Computed values

We ran HSE06 on chalcopyrite silver gallium telluride (103)/chalcopyrite copper aluminum ditelluride (103), fit 2 (remark: not checked against measurements) and found that its valence band lineup (film measured from the substrate) is 0.06 eV and its conduction band lineup (film measured from the substrate) is -0.98 eV.
When FeZrF₆ (Immm) is calculated with r2SCAN+U, the net magnetization is 0.00 μ_B/atom.
We ran PBEsol on Ti₂Cu₃Al (Cmmm) and found that its lowest optical phonon frequency at Γ (imaginary shown as negative) is 69.92 cm^-1.
When WO3 (Pbcm) is calculated with r2SCAN+SOC, the 900 K conductivity-to-relaxation-time ratio (undoped) is 0.00081 ×10¹⁸ per Ω m s.
We ran r²SCAN on Mg₂Sn₄CN (P3̄m1) and found that its mean density of states in a window of roughly ±0.2 eV centred on EF is 0.407 states/eV per atom.
We ran r2SCANh on sphalerite-type cadmium(II) telluride and found that its volume per atom is 35.2 Å³ per atom. In the lab, it shows a volume of 34.01 Å³/atom (diffraction).
When YCrB₄ (Pbam) (temperature: 300) is calculated with PBEsol (remark: without scattering by spins), the lattice thermal conductivity along the most conductive direction at 300 K from the Boltzmann transport equation with PBEsol is 59.28 W/mK, the orientation-averaged κph at 300 K with all elements monoisotopic, from PBEsol Boltzmann transport is 58.90 W/mK, the phonon thermal conductivity in the a direction at 300 K from the BTE with PBEsol force constants is 57.89 W/mK, the b-axis lattice thermal conductivity κ_lat at 300 K (PBEsol, phonon BTE) is 53.94 W/mK and the κ_lat,c (300 K, BTE, PBEsol) is 59.28 W/mK.
We ran PET-MAD-S 1.6 (machine-learned potential) on Ag₂GeS₂Te (Imm2) (remark: without LO-TO splitting) and found that its top zone-centre optical mode is 375 cm^-1.
We ran HSE06+SOC on electrons in half-Heusler TiCoSb (F-43m) and found that its thermopower S with 1e+18 carriers/cm³ at 600 K is -730 μV/K, its thermopower S with 1e+19 carriers/cm³ at 600 K is -532 μV/K, its thermopower S with 1e+20 carriers/cm³ at 600 K is -336 μV/K and its thermopower S with 1e+21 carriers/cm³ at 600 K is -152 μV/K.
We ran r2SCAN+U on CoU₂O₆ (P321) and found that its mean force-constant self-term for Co is 148 N/m, its mean force-constant self-term for U is 424 N/m and its mean force-constant self-term for O is 146 N/m.
We ran r2SCAN+rVV10 on Se₂F (P1) and found that its electron band mass is 0.71 mₑ.
When TaNbCN (P6₃mc) is calculated with MACE-MPA-0 (machine-learned potential), the lowest optical phonon frequency at Γ (imaginary shown as negative) is 65.59 cm^-1.
When TaNiB2 (Pnma) is calculated with r²SCAN, the net magnetization is 0.00 μ_B/atom.
When KPb₂Cl₅ (potassium lead chloride) (P2₁/c) is calculated with LAK, the bulk modulus B0 is 26 GPa.
When LaZrSb (P4/nmm) is calculated with r2SCAN+rVV10, the lanthanum site moment is 0.22 Bohr magnetons and the zirconium site moment is 0.03 Bohr magnetons.
We ran r2SCAN+rVV10 on Ba₃SnS₄ (Pmm2) and found that its bulk modulus B0 is 38 GPa.
When Zr3Si (P42/n) (at 300 K) is calculated with r²SCAN (remark: metallic, and in good metals electrons carry most of the heat; the lattice part leaves out scattering by electrons, so may be too high), the lattice contribution to the thermal conductivity is 5.6 W/mK, the κL (isotopically pure) is 5.8 W/mK, the lattice thermal conductivity at a crystallite size of 100 nm is 3.4 W/mK, the thermal diffusivity due to phonons is 3.0 mm²/s, the ρc_v is 1.86 MJ/(m³ K) and the heat-capacity-weighted mean anharmonic linewidth relative to frequency (%) is 0.66.
When Ag₃TaSe₂S₂ (Cmm2) is calculated with r2SCAN+rVV10, the me* along b is 0.58 mₑ, the me* along c is 0.80 mₑ and the electron effective mass along [100] is 0.81 mₑ.
When amorphous Hf₀.₆₉Ta₀.₃₁O₂.₁₆ is calculated with r2SCAN+rVV10 (remark: a learned potential made the glass), the optical dielectric constant is 4.46 and the static relative permittivity is 20.8.
We ran HSE06 on a Ca monovacancy (V_Ca) in CaAl₂Te₄ (P4/nbm) (remark: further charges may be stable) and found that its transition level ε(+2/0) measured from the VBM is 0.05 eV, its transition level ε(+2/0) measured down from the CBM is 1.93 eV, its transition level ε(0/-2) measured from the VBM is 0.44 eV and its transition level ε(0/-2) measured down from the CBM is 1.54 eV.
When Mg(H₂PO₂)₂·6H₂O (P4₂/nmc) is calculated with HSE06, the calculated Eg is 7.31 eV.
We ran r²SCAN on Ti6TaSn3 (P21/m) and found that its calculated Eg (with SOC) is 0.00 eV.
When ScRhGa₃ (Pm3̄m) is calculated with r²SCAN, the λ_dip (reflectance) is 470 nm and the reflectance at the dip is 46 %.
When Sc₂IrSi₂ (P4/mbm) is calculated with r²SCAN, the interband contribution to ε2 at 3 eV is 17 and the interband contribution to ε2 at 5 eV is 9.6.